| Compound | Symmetry | System | Functional | Calculated band gap [eV] | measured |
|---|---|---|---|---|---|
| monoclinic LiScW2O8 | No. 15 | - | DFT-HSE06 | 4.9 | - |
| cubic ZnSc2S4 | No. 227 | at the r2SCAN geometry | DD-r²SCANH with spin-orbit coupling | 1.8 | band gap 2.07 eV (powder, diffuse reflectance) |